Calculations on Ti2WZn in P4/mmm with r2SCAN meta-GGA yield a calculated energy gap including spin-orbit interaction of 0.00 eV.
With r2SCAN+rVV10, we obtain for monoclinic Ag3PuI2Cl6 in C2/m a calculated energy gap including spin-orbit interaction of 0.00 eV.
With r2SCAN meta-GGA, we obtain for tetragonal Sc3Ir2Pd in P4/mmm a calculated energy gap including spin-orbit interaction of 0.00 eV.
With HSE06 hybrid DFT, we obtain for tetragonal Y8SnGe5 in I-4 a calculated energy gap including spin-orbit interaction of 0.00 eV.
With r2SCAN meta-GGA, we obtain for tetragonal Ni4IrPt5 in P4/mmm a calculated energy gap including spin-orbit interaction of 0.00 eV.
Calculations on monoclinic PtTeSe in P2_1/m with HSE06 hybrid DFT yield a calculated energy gap including spin-orbit interaction of 0.00 eV.
Calculations on monoclinic Ba2N2At in C2/c with r2SCAN+rVV10 yield a calculated energy gap including spin-orbit interaction of 0.00 eV.
With r2SCAN+rVV10, we obtain for CaAuBi in R3m a calculated energy gap including spin-orbit interaction of 0.00 eV.
Calculations on Co3PtTe8 in C2/m with r2SCAN+rVV10 yield a calculated energy gap including spin-orbit interaction of 0.00 eV.
Calculations on tetragonal Ta4MoAs4 in I4/m with r2SCAN meta-GGA yield a calculated energy gap including spin-orbit interaction of 0.00 eV.
Calculations on Cu2NpI6 in C2/m with r2SCAN+U+rVV10 yield a calculated energy gap including spin-orbit interaction of 0.00 eV.
With r2SCAN meta-GGA, we obtain for monoclinic TiNbAu in P2_1/m a calculated energy gap including spin-orbit interaction of 0.00 eV.
With r2SCAN meta-GGA, we obtain for tetragonal MgIr3Ga2 in P4/mmm a calculated energy gap including spin-orbit interaction of 0.00 eV.
Calculations on tetragonal ZrRhPtGa in I-4m2 with r2SCAN meta-GGA yield a calculated energy gap including spin-orbit interaction of 0.00 eV.
Calculations on tetragonal V2CrIrN in P4/mmm with r2SCAN meta-GGA yield a calculated energy gap including spin-orbit interaction of 0.00 eV.
Calculations on orthorhombic VRh2Pt in Amm2 with r2SCAN meta-GGA yield a calculated energy gap including spin-orbit interaction of 0.00 eV.
Calculations on SrZrSb2 in R-3m with HSE06 hybrid DFT yield a calculated energy gap including spin-orbit interaction of 0.00 eV.
With r2SCAN meta-GGA, we obtain for YTaB4 in P6/mmm a calculated energy gap including spin-orbit interaction of 0.00 eV.
With HSE06 hybrid DFT, we obtain for a random mixed crystal of Pb0.745Ca0.255S in Fm-3m a calculated energy gap including spin-orbit interaction of 1.22 eV.
With r2SCAN meta-GGA, we obtain for rhombohedral YMg2Pt9 in R-3m a calculated energy gap including spin-orbit interaction of 0.00 eV.
With HSE06 hybrid DFT, we obtain for orthorhombic WP2 in Cmc2_1 a calculated energy gap including spin-orbit interaction of 0.00 eV. In the lab, it shows a band gap of 0 eV (a metal, no gap).
Calculations on monoclinic Rb2AuCdO in P2_1/m with HSE06 hybrid DFT yield a calculated energy gap including spin-orbit interaction of 0.00 eV.
With r2SCAN meta-GGA, we obtain for tetragonal VFePt14 in P4/mmm a calculated energy gap including spin-orbit interaction of 0.00 eV.
With r2SCAN meta-GGA, we obtain for monoclinic La3Rh2Ir in C2/m a calculated energy gap including spin-orbit interaction of 0.00 eV.
With r2SCAN+rVV10, we obtain for monoclinic Tl2CmP2S7 in C2/m a calculated energy gap including spin-orbit interaction of 2.29 eV.
Calculations on orthorhombic CeZr6O14 in Pmm2 with r2SCAN+rVV10 yield a calculated energy gap including spin-orbit interaction of 2.44 eV.
Calculations on Mg3AgAu2 in P4/mmm with r2SCAN meta-GGA yield a calculated energy gap including spin-orbit interaction of 0.00 eV.
With r2SCAN+rVV10, we obtain for monoclinic Tl3NpTi2Te6 in C2/m a calculated energy gap including spin-orbit interaction of 0.00 eV.
With r2SCAN meta-GGA, we obtain for triclinic CrCoIr3 in P-1 a calculated energy gap including spin-orbit interaction of 0.00 eV.
With r2SCAN meta-GGA, we obtain for orthorhombic Co2RhPt3 in Cmmm a calculated energy gap including spin-orbit interaction of 0.00 eV.
With HSE06 hybrid DFT, we obtain for monoclinic BaAgSnTe3 in P2_1/m a calculated energy gap including spin-orbit interaction of 0.00 eV.
Calculations on tetragonal YIrSbO in P4/nmm with r2SCAN meta-GGA yield a calculated energy gap including spin-orbit interaction of 0.00 eV.